formula	space group	case	measured	theory	calculated energy gap [eV]
HfV₃CN₃	P4mm	on the lattice of Ti3HfCN3	-	PBE	0.00
ScBaGeH	P6̄m2	-	-	LDA (VWN)	0.00
Mg3Bi2	C2/m	-	Mg3Bi2 (amorphous): optical gap 0.42 eV (film, annealed at 200 K, 40.4 at.% Bi, optical absorption)	PBEsol	0.00
Fe₆K₂O₉	C2	-	-	r2SCAN+U	1.66
BiRu2Mo4Se8	P-1	-	-	r2SCAN+rVV10	0.00
TcNbSrKO₆	F4̄3m	-	-	HSE06	1.32
MnRb₂Se₄	I4̄2d	-	-	r2SCAN	0.90
rock-salt rubidium iodide	-	at 4 GPa	RbI (rocksalt, Fm-3m) at ambient pressure: band gap 6.1 eV	GW (G₀W₀@PBE)	6.28
RbLi2Sb	Fm-3m	-	-	HSE06	1.69
Hg₂Sb₃Cl	C2/c	-	-	HSE06	1.17
NiPtSi₂	Pmc2₁	+3.6% uniaxial strain along [010]	-	r2SCAN	0.00
Ni₂Pt₃	P3̄m1	on the lattice of Al3Ni2	-	PBE	0.00
D022-Ga₃Ti	I4/mmm	+1% biaxial strain in the (001) plane	unstrained Ga3Ti (tetragonal, I4/mmm): band gap 0 eV (a metal, no gap)	rev-vdW-DF2	0.00
rock-salt potassium fluoride	-	+2% biaxial strain in the (001) plane	unstrained KF (Fm-3m): band gap 10.9 eV	PBE0@PBE	9.00
TaNa₇As₄	Pmn2₁	-	-	HSE06	1.87
VNbSi	Pnma	-	-	r2SCAN	0.00
Pb₃Te₂I₂	R3̄m	-	-	DD-r2SCANH with spin-orbit coupling	0.83
LuY3Te4	Pm-3m	-	-	r2SCAN	0.00
SnSi3O8	C2/m	-3% uniaxial strain along [010], other dimensions held	-	PBEsol+D3(BJ)	3.66
zinc-blende boron nitride	-	at 6 GPa	BN (zincblende, F-43m) at ambient pressure: band gap 6.36 eV (298 K)	GW (G₀W₀@PBE)	6.08
NaSrO₂H	P4/nmm	-	-	r2SCAN+rVV10	2.37
NiScP	Pnma	-	-	HSE06	0.00
GaSr₂GeN	P2₁/m	-	-	HSE06	0.49
O3-NaRhO2	R-3m	-	band gap 1.8 eV (298 K, UV-vis diffuse reflectance)	HSE06@PBE	3.09